Within DFT-HSE06, K$_2$BiUO$_6$ (space group #83) is found to have a calculated min. direct gap of 2.00 eV, a calculated band gap with SOC of 1.86 eV and a calculated minimum vertical band gap in the presence of SOC of 1.91 eV.

the orthorhombic Ru$_4$Si$_3$ (001)/cubic SrO (100) interface was studied in r2SCAN+rVV10 (remark: this method failed a lab check: work of separation), where its work of separation per unit area equals 1.12 J m-2.

BaZn3ScGaO7 (space group P63mc) was studied in r2SCAN+SOC, where its r2SCAN+SOC band gap equals 2.98 eV.

Sc2MgSn3 (space group C2/c) was studied in DFT-r2SCAN, where its real part ε$_1$ of the complex permittivity for 633 nm light equals 0.68 and its imaginary dielectric function ε$_2$(633 nm) equals 30.

Within DFT-r2SCAN, the (100) surface of Ba$_2$YbSbO$_6$ (space group #225) (outermost layer YbSbO$_4$, subsurface O and, on the other side, outermost layer O, subsurface 2 Ba) is found to have an average surface energy of the two slab faces of 1.17 J m-2 and a directionally averaged mean tensile surface stress f of 1.7 N/m.

Ta2FeCoPt4 (space group Cmmm) was studied in DFT-r2SCAN, where its volume equals 14.7 Å³ per atom.

Within DFT-r2SCAN, Eu2Pt2In (space group C2/c) is found to have an unsigned quadrupole coupling constant (QCC) of In of 116 MHz and a maximum indium nuclear quadrupole resonance (NQR) frequency of 19.2 MHz.

B3 BeSe (+1.5% shear strain between [001] and [110]) was studied in DFT-r2SCAN (remark: without LO-TO splitting), where its ω$_{max}$(Γ) equals 500 1/cm. In experiments on BeSe (F-43m), the highest zone-centre phonon is 501 cm⁻¹ (film, Raman scattering).

NiPtSb$_2$ (space group #164) was studied in DFT (LDA), where its density of states N(E) averaged over approximately E$_F$ ± 0.4 eV equals 0.512 states/eV per atom.

Nd$_6$PuO$_{12}$ (space group #148) was studied in DFT-r2SCAN, where its effective valence band density of states (300 K) equals 7.4e+20 cm⁻³, its energy separation to the next valence band of the same spin equals 0.52 eV and its energy separation between the spin-up and spin-down valence-band maxima equals 0.61 eV.

Y3Fe (space group Cmcm) was studied in DFT-r2SCAN, where its mean Bader atomic volume of yttrium equals 24.8 Å³ and its mean Bader atomic volume of iron equals 34.8 Å³.

Within DFT-HSE06, the (10-1) surface of monoclinic Ag$_2$CO$_3$ (outermost layer 2 O, subsurface C, from the bulk band edges) is found to have an E$_{vac}$ − E$_{VBM}$ of 5.89 eV.

Cs2KInCl6 (space group R-3) was studied in Hartree-Fock (remark: doubtful: the cell and its end members may not have kept one structure), where its mixing energy relative to K$_3$InCl$_6$ and Cs$_3$InCl$_6$ in the R-3 structure equals -22.56 meV/atom.

cubic Mg$_2$Sn (111) with a tetragonal AgLaOS (102) overlayer was studied in r2SCAN+rVV10 with HSE06 band edges, where its VBO (AgLaOS − Mg$_2$Sn) equals -2.30 eV and its CBO (AgLaOS − Mg$_2$Sn) equals 0.05 eV.

Within r2SCAN+SOC, electrons in Hg2SnSiP4 (space group I-4) (remark: The undoped crystal's own electrons and holes change the coefficient by 10 μV/K or more up to 10¹⁸ per cm³ at 900 K, and the second set's often at heavier doping and lower temperature too. Those values hang on the gap, and on giving electrons and holes the same relaxation time. r2SCAN usually makes a gap too narrow. HSE06 gives these bands a gap of 1.17 eV) is found to have a maximum PF/τ at 300 K with a Seebeck coefficient of at least 100 μV/K in magnitude of 1.0 ×10¹⁰ W/(m K² s) and a maximum PF/τ at 600 K with a Seebeck coefficient of at least 100 μV/K in magnitude of 12 ×10¹⁰ W/(m K² s).

Within vdW-DF3-opt1, the (100) surface of TaCu (space group #129) (11.1 Å film) is found to have an E$_{vac}$ − E$_F$ of 4.43 eV.

Within r2SCAN+U, In$_2$VF$_4$ (space group #139) is found to have an E$_{hull}$ of 121 meV/atom and a D$_{calc}$ of 5.01 g/cm3.

Tl$_5$I$_3$Br$_2$ (space group #12) was studied in r2SCAN+rVV10 shifted to the HSE06 gap, where its 589 nm refractive index for polarization 14° off the c-axis equals 2.50, its n (E ∥ b, λ = 589 nm) equals 2.52 and its 589 nm refractive index along an indicatrix axis inclined at 15° to a equals 2.52.

Within the study of adsorption in the RPA (on RPBE's orbitals and structures), the (001) surface of TaPd6Cu5 (space group Pmmm) (sites: 2) is found to have a RPA energy of atop CO relative to its most stable non-atop site of -0.04 eV.

Within DFT-r2SCAN, YPtSi3 (space group I4mm) is found to have a C$_{abs}$/V of a small sphere in water (400–700 nm) of 11 μm²/μm³ and a C$_{abs}$/V of a small sphere in water (700–1350 nm) of 4.8 μm²/μm³.

Within DFT-r2SCAN, MgCu2-type SrAl$_2$ is found to have a bulk modulus B of 52 GPa.

GeVO4 (space group I-4) was studied in r2SCAN+U, where its Curie temperature equals 1.9 K, its mean-field ordering temperature equals 2.7 K, its Θ$_{CW}$ equals 2.7 K, its magnon band width equals 4.1 meV, its spin-wave stiffness equals 5.4 meV Å² and its exchange stiffness constant equals 0.02 pJ/m.

Within r2SCAN with HSE06's shift, melt-quenched amorphous Te-Se-Sb-Si (15 at.% Se, 14 at.% Sb and 10 at.% Si, balance Te) (remark: a learned potential made the glass) is found to have a real part of the refractive index at 1550 nm of 4.212.

PbCuAsF (space group #129) was studied in r2SCAN+SOC, where its density of states N(E) averaged over approximately E$_F$ ± 0.4 eV equals 0.327 states/eV per atom.

Y$_2$CoAs (space group #38) was studied in DFT-r2SCAN, where its volume equals 21.6 Å³ per atom.

Within DFT-HSE06, a substitutional Al impurity at the In site in melt-quenched amorphous In$_2$O$_3$ (remark: this method failed its lab check; a learned potential made the glass) is found to have a standard deviation of the (+1/0) charge transition level above the VBM across sites of 0.24 eV.

Within r2SCAN+rVV10, HfNbSe$_2$Te$_2$ (space group #8) is found to have a density of states N(E) averaged over approximately E$_F$ ± 0.2 eV of 0.472 states/eV per atom.

Within vdW-DF2, LuZrSbO$_6$ (space group #149) is found to have a bulk modulus B of 136 GPa.

Within DFT-r2SCAN, Pd$_2$NbAl (space group #123) is found to have a bulk modulus B of 191 GPa.

the cubic Si (100)/emplectite BiCuS$_2$ (001) interface was studied in r2SCAN+rVV10, where its shortest nearest-neighbour distance across the interface equals 2.29 Å and its dipole-induced potential shift at the interface equals -0.308 eV.

Within DFT-r2SCAN, Fe$_2$RhB$_2$ (space group #65) is found to have a largest site-resolved magnetic moment of 2.46 μ_B, a μ_0M_s of 1.37 T, a magnitude of the spin polarization at the Fermi level of 27 % and a magnetic energy difference ΔE = E$_{other}$ − E$_{FM}$ (lowest-energy other order) of 7.3 meV per magnetic atom.

Within HSE12s, the (110) surface of Cd$_3$HgSe$_4$ (space group #26) (11.3 Å film) is found to have a calculated minimum direct band gap of 1.989 eV.